{"compound": "Al₄AuLaGe₂", "space_group": "R-3m", "system": "element: Au", "method": "r2SCAN, harmonic, at constant volume", "constant-volume heat capacity at 298 K (r2SCAN, harmonic approximation) [J/(mol K)]": 183.2}
{"compound": "Pt₄Ni₂Co₃", "space_group": "C2/m", "method": "r²SCAN", "E_hull [meV/atom]": 19, "cohesion energy [eV atom⁻¹]": 5.25, "density of states at the Fermi level [per eV per atom]": 0.69, "band-structure Sommerfeld coefficient γ_band [mJ/(mol K²)]": 14.58, "density [g/cm3]": 15.25, "formation energy with SOC [eV atom⁻¹]": -0.108}
{"compound": "K2Sc2Bi2O", "space_group": "I4/mmm", "method": "r2SCAN+rVV10", "E_hull [meV/atom]": 27, "cohesion energy [eV atom⁻¹]": 4.04, "density of states at the Fermi level [per eV per atom]": 0.03, "band-structure Sommerfeld coefficient γ_band [mJ/(mol K²)]": 0.42, "density [g/cm3]": 5.38, "formation energy with SOC [eV atom⁻¹]": -1.433}
{"compound": "V₂CrSe₂S₄", "space_group": "Pc", "method": "r2SCAN+rVV10", "lattice vibrational entropy at 50 K [J/(mol K)]": 14.4, "lattice vibrational entropy at 100 K [J/(mol K)]": 57.6, "lattice vibrational entropy at 200 K [J/(mol K)]": 153.0, "lattice vibrational entropy at 298 K [J/(mol K)]": 227.7, "lattice vibrational entropy at 600 K [J/(mol K)]": 374.4, "lattice vibrational entropy at 1000 K [J/(mol K)]": 486.9}
{"compound": "Ni₄Sb", "space_group": "I4/m", "method": "r²SCAN", "E_hull [meV/atom]": 52, "cohesion energy [eV atom⁻¹]": 4.28, "density of states at the Fermi level [per eV per atom]": 0.79, "band-structure Sommerfeld coefficient γ_band [mJ/(mol K²)]": 9.30, "density [g/cm3]": 9.78, "formation energy with SOC [eV atom⁻¹]": -0.047}
{"compound": "Al₂FeTa₃C", "space_group": "Fd-3m", "method": "r²SCAN", "E_hull [meV/atom]": 0.0, "cohesion energy [eV atom⁻¹]": 6.74, "density of states at the Fermi level [per eV per atom]": 0.23, "band-structure Sommerfeld coefficient γ_band [mJ/(mol K²)]": 3.85, "density [g/cm3]": 11.39, "formation energy with SOC [eV atom⁻¹]": -0.553}
{"compound": "Mn₅Mo₂VB₂", "space_group": "P4/mbm", "method": "r²SCAN", "E_hull [meV/atom]": 158, "cohesion energy [eV atom⁻¹]": 4.60, "density of states at the Fermi level [per eV per atom]": 0.70, "band-structure Sommerfeld coefficient γ_band [mJ/(mol K²)]": 16.5, "density [g/cm3]": 7.92}
{"compound": "Sc2ZrFe", "space_group": "Imm2", "method": "r²SCAN", "E_hull [meV/atom]": 123, "cohesion energy [eV atom⁻¹]": 4.56, "density of states at the Fermi level [per eV per atom]": 0.96, "band-structure Sommerfeld coefficient γ_band [mJ/(mol K²)]": 9.08, "density [g/cm3]": 4.93}
{"compound": "Pd3Au3In2", "space_group": "Pmmm", "method": "r²SCAN", "E_hull [meV/atom]": 1, "cohesion energy [eV atom⁻¹]": 3.81, "density of states at the Fermi level [per eV per atom]": 0.34, "band-structure Sommerfeld coefficient γ_band [mJ/(mol K²)]": 6.32, "density [g/cm3]": 13.9, "formation energy with SOC [eV atom⁻¹]": -0.397}
{"compound": "Ni8As2P", "space_group": "Immm", "method": "r²SCAN", "E_hull [meV/atom]": 89, "cohesion energy [eV atom⁻¹]": 4.42, "density of states at the Fermi level [per eV per atom]": 0.58, "band-structure Sommerfeld coefficient γ_band [mJ/(mol K²)]": 15.0, "density [g/cm3]": 8.60}
{"compound": "Gd₂CBr", "space_group": "P6₃/mmc", "method": "r²SCAN", "Cv(50 K) [J/(mol K)]": 34.4, "Cv(100 K) [J/(mol K)]": 63.2, "Cv(200 K) [J/(mol K)]": 84.4, "Cv(298 K) [J/(mol K)]": 92.0, "Cv(600 K) [J/(mol K)]": 97.6, "Cv(1000 K) [J/(mol K)]": 98.8}
{"compound": "NaGdHgPb", "space_group": "F-43m", "method": "r²SCAN", "E_hull [meV/atom]": 4, "cohesion energy [eV atom⁻¹]": 2.56, "density of states at the Fermi level [per eV per atom]": 0.13, "band-structure Sommerfeld coefficient γ_band [mJ/(mol K²)]": 1.20, "density [g/cm3]": 9.22, "formation energy with SOC [eV atom⁻¹]": -0.495}
{"compound": "YMgCu4", "space_group": "F-43m", "method": "r²SCAN", "E_hull [meV/atom]": 0.0, "cohesion energy [eV atom⁻¹]": 3.79, "density of states at the Fermi level [per eV per atom]": 0.39, "band-structure Sommerfeld coefficient γ_band [mJ/(mol K²)]": 5.58, "density [g/cm3]": 6.62}
{"compound": "SrZnNiO3", "space_group": "Pmmm", "method": "PET-OMat, harmonic, on a structure that the potential relaxed and DFT didn't", "MLIP ratio of the top to the bottom of the first phonon gap (1 if gapless)": 1, "zero-point vibrational energy (ZPVE) from a machine-learning interatomic potential [meV/atom]": 48.2, "S_vib (298 K, MLIP) [J/(mol K)]": 150.0}
{"compound": "Gd3CCl3", "space_group": "I4132", "method": "r²SCAN", "lattice vibrational entropy at 50 K [J/(mol K)]": 24.5, "lattice vibrational entropy at 100 K [J/(mol K)]": 78.4, "lattice vibrational entropy at 200 K [J/(mol K)]": 168.7, "lattice vibrational entropy at 298 K [J/(mol K)]": 231.0, "lattice vibrational entropy at 600 K [J/(mol K)]": 348.6, "lattice vibrational entropy at 1000 K [J/(mol K)]": 436.8}
{"compound": "Pd₂SrAs₂", "space_group": "I4/mmm", "method": "r²SCAN", "E_hull [meV/atom]": 106, "cohesion energy [eV atom⁻¹]": 3.88, "density of states at the Fermi level [per eV per atom]": 0.29, "band-structure Sommerfeld coefficient γ_band [mJ/(mol K²)]": 3.45, "density [g/cm3]": 7.15, "experiment": "Sommerfeld coefficient = 6.45 mJ/(mol K²) (at low temperatures, from the normal-state heat capacity, on a single crystal)"}